DFT results

r2SCAN+rVV10 predicts that the cubic LaPd3 (111)/rhombohedral B (10-11) interface has a shortest interatomic distance across the interface of 2.13 angstrom.

DFT (r2SCAN) gives MnCo2Zn in Imm2 a ΔHf of -0.09 eV per atom.

hybrid DFT (HSE06) predicts that the (01-12) TiBr2 surface in P-3m1, #164 (top layer Br, then Ti, from the bulk band edges) has a surface ionisation energy of 5.13 eV.

DFT (r2SCAN) gives K2U3O8(IO3)4 in P-1 an electron polaron level below the CBM of 1.49 eV and a self-trapping energy of the electron polaron of 0.73 eV.

hybrid DFT (HSE06) gives AgCu in P-6m2, #187 (at the lattice parameters of PtAg) a theoretical E_gap of 0.00 eV.

DFT-PBEsol gives CdSr2TeO6 in Fm-3m, #225 a lowest Γ-point phonon frequency excluding acoustic modes (imaginary reported as negative) of -189.6 cm^-1, an ε∞ (isotropic average) of 4.258, a mean long-wavelength refractive index of 2.063 and a birefringence Δn (ne − no) of 0.000.

hybrid DFT (HSE06) predicts that a sulfur-site vacancy (VS) in Mg3SeS2 in Immm, #71 (remark: further charges may be stable) has a (2+/+) CTL above the VBM of 1.90 eV, a (2+/+) CTL below the CBM of 1.33 eV, a (+/0) CTL above the VBM of 2.25 eV and a (+/0) CTL below the CBM of 0.97 eV.

DFT (r2SCAN) predicts that Ba3Zn9In2 in Immm has a L* (CIELAB colour) of 84, a CIELAB a* (+ red, − green) of -2, a colour coordinate b* of -1 and a CIELAB chroma of 2.

DFT (r2SCAN) gives Fe2Ni7 in P-31m a principal component of the electric field gradient at the iron site of 0.95 ×10²¹ V/m² and a ηQ(Fe) of 0.00.

DFT (r2SCAN) predicts that TaTi2BiO8 in C2/m, #12 has a ΔE_hull of 114 meV/atom, a cohesive energy of the solid of 6.29 eV per atom, a density of 6.64 g cm⁻³ and a formation energy with SOC of -2.717 eV per atom.

r2SCAN+U predicts that LiFeS2O8 in P21, #4 has a ΔE_hull of 10 meV/atom and a density of 3.11 g cm⁻³.

r2SCAN+rVV10 predicts that LaAgTe2 in P21/c has a modulus of rigidity (G) of 22.0 GPa, an elastic modulus (E) of 57.1 GPa, a lateral contraction ratio ν of 0.30, a density of 7.01 g cm⁻³, a B of 45.0 GPa and a universal anisotropic index of 0.58.

PBEsol+DMFT predicts that AuRuTaMg in F-43m, #216 has a theoretical E_gap of 0.00 eV.

r2SCAN with HSE06 band edges gives interstitial zirconium (Zr_i) in Zr3O3N2 in Cmcm, #63 (remark: further charges may be stable) a 0–0 transition energy for hole capture starting from charge state +3 of 2.54 eV, a lattice reorganization energy λ (h⁺ capture, initial q = +3) of 0.71 eV, a mean phonon energy ħω for hole capture at q = +3 of 62 meV, a lower-bound Huang-Rhys factor for capture of a hole by the defect with charge +3 of 11.5 and a photoluminescence peak energy for radiative recombination of a valence-band hole with the defect in charge state +3 of 1.83 eV.

DFT (r2SCAN) gives Ru6PdP4 in P-6m2 a ⟨ε2^inter⟩ (800–2500 nm) of 46.

hybrid DFT (HSE06) predicts that brookite TiO2 in Pbca, #61 has a lattice parameter a of 5.126 angstrom, a lattice parameter b of 9.156 angstrom, a c-axis length of 5.429 angstrom, a density of 4.164 g cm⁻³, a ⟨dNN⟩ of 1.874 angstrom and a minimum distance from Ti to its nearest neighbors of 1.853 angstrom. Experimentally, TiO2 (Pbca) has a = 5.145, b = 9.184, c = 5.447 Å (diffraction, on the paper's own axes) and a density of 4.17 g/cm³ (brookite, given as relative density).

DFT (r2SCAN) predicts that PtPd3B2 in Pm, #6 has a bulk modulus B0 of 195 GPa.

DFT (r2SCAN) predicts that Re2CrTi in Fm-3m, #225 has a ⟨ε2^inter⟩ (λ = 800–2500 nm) of 89.3, a volume-normalized absorption cross-section of a small spherical particle in water, averaged over λ = 700–1350 nm of 3.3 μm² per μm³ and a volume-normalized absorption cross-section of a small spherical particle in water, averaged over λ = 400–700 nm of 10.0 μm² per μm³.

DFT (r2SCAN) predicts that PbFCl-type EuOCl in P4/nmm, #129 has a Drude plasma energy ħΩ_p of 0.42 eV, a r.m.s. Fermi speed of 0.77 ×10⁵ m/s, a resistivity–mean free path product (ρλ) of 243 ×10⁻¹⁶ Ω m², a lowest plasma frequency ωp of 0.07 eV, a largest intraband plasma frequency of 0.52 eV and a resistivity–mean free path product along the best axis of 164 ×10⁻¹⁶ Ω m².

DFT-PBEsol predicts that CuLi4NBrCl in Imm2, #44 (+0.5% isotropic strain within the (010) plane) (remark: doubtful) has a static εr of 9.4.

BEEF-vdW gives Ge substituting for Al in SrAl2As2 in R-3m (1 in 14) a theoretical HOMO-LUMO gap of 0.000 eV.

DFT (r2SCAN) predicts that Mg8Ca in I4/mmm, #139 has a Drude plasma energy ħΩ_p of 5.64 eV, a r.m.s. Fermi speed of 8.11 ×10⁵ m/s, a resistivity–mean free path product (ρλ) of 13.2 ×10⁻¹⁶ Ω m², a lowest plasma frequency ωp of 5.39 eV, a largest intraband plasma frequency of 6.12 eV and a resistivity–mean free path product along the best axis of 11.5 ×10⁻¹⁶ Ω m².

DFT (r2SCAN) gives the (101) D023-Ga3Zr surface (top layer Ga, then Ga, Ga and Zr and, on the other side, top layer Ga, then Ga and Zr) an average surface formation energy of 1.37 J m-2 and an azimuthally averaged mean surface stress (tensile > 0) of 1.6 N/m.

r2SCAN and r2SCAN+rVV10 predicts that C4H14Cl2NO8Sm in P21 has a highest linear electro-optical (Pockels) coefficient of 1.03 pm/V, a largest EO figure of merit n³r of 4.07 pm/V and a max. EO figure of merit n³r/εr (εr parallel to the field) of 0.75 pm/V.

hybrid DFT (HSE06) gives the (001) Mn2LiO4 surface in C2/m, #12 (top layer half a plane of Mn, then Li, from the bulk band edges) a surface ionisation energy of 4.65 eV.

DFT (r2SCAN) gives NiCo5 in P-62m, #189 a net spin moment of 1.58 μ_B/atom.

PET-OMat-S (machine-learned potential) gives NiIr8 in I4/mmm, #139 a bulk modulus B0 of 315 GPa.

r2SCAN+rVV10 gives the orthorhombic Ag2SO4 (011)/cubic SrTiO3 (110) interface a work of separation per unit area of 1.25 J m-2, a shortest interatomic distance across the interface of 2.31 angstrom and an interface dipole of -0.814 eV.

HSE06 + SOC predicts that an InGaAs (In content 81.25%)/AlGaSb (Al content 18.75%) heterostructure, (001) orientation, at the in-plane lattice constant of InAs has an Ec(Al0.1875Ga0.8125Sb) - Ec(In0.8125Ga0.1875As) of 1.013 eV, an Ev(In0.8125Ga0.1875As) - Ev(Al0.1875Ga0.8125Sb) of -0.465 eV, a theoretical energy gap of In0.8125Ga0.1875As of 0.262 eV and a theoretical energy gap of Al0.1875Ga0.8125Sb of 0.810 eV.

DFT (LDA) predicts that SnY4GeSe2 in P2/m, #10 has a density of states within about 0.2 eV of the Fermi energy of 0.282 states/eV per atom.

HSE06+D3 gives Xe in Fm-3m, #225 a volume per atom of 71.8 Å³ per atom.

r2SCAN+rVV10 gives SnPaLi2Cl8 in P-1, #2 a mean Bader effective charge QB of Li of 0.90 e, a mean Bader effective charge QB of Pa of 2.49 e, a mean Bader effective charge QB of Sn of 1.38 e and a mean Bader effective charge QB of Cl of -0.71 e.